With r2SCAN+U, we obtain for tetragonal KCeCu2F8 (I422) an average volume per atom of 14.4 Å^3/atom.

Calculations on InGa5P3Bi3 (P3m1) with r²SCAN yield an average volume per atom of 26.7 Å^3/atom.

With r²SCAN, we obtain for tetragonal Ca2Y3Co5C5 (P-4) an average volume per atom of 15.6 Å^3/atom.

Calculations on rhombohedral LaCoH6 (R-3m) with TPSS yield an average volume per atom of 8.2 Å^3/atom.

Calculations on Ca3Ir2B (C2/c) with r²SCAN yield an average volume per atom of 21.9 Å^3/atom.

With r²SCAN, we obtain for rhombohedral V2W3Cr2 (R-3m) an average volume per atom of 14.0 Å^3/atom.

Calculations on monoclinic Nb3Fe (P2_1/m) with r²SCAN yield an average volume per atom of 16.6 Å^3/atom.

Calculations on orthorhombic FeSe2 (Pbca) with r2SCAN+rVV10 yield an average volume per atom of 16.1 Å^3/atom. When FeSe2 (Pnnm) is measured, the volume is 16.52 Å³/atom (198 K, diffraction).

With PET-MAD-S 1.6 (machine-learned potential), we obtain for cubic BeZn3Se4 (P-43m) (ε_[001] = +3%, uniaxial) an average volume per atom of 21.4 Å^3/atom.

Calculations on orthorhombic ZrCl2 (Fmm2) with PET-OMAD-S+D3(BJ) (machine-learned potential) yield an average volume per atom of 20.3 Å^3/atom. As measured, ZrCl2 (R3m) has a volume of 21.33 Å³/atom (diffraction).

With r²SCAN, we obtain for orthorhombic Hf2RhPd5 (Pbam) an average volume per atom of 15.6 Å^3/atom.

With r²SCAN, we obtain for AgGeTeO6 (C2/c) an average volume per atom of 12.0 Å^3/atom.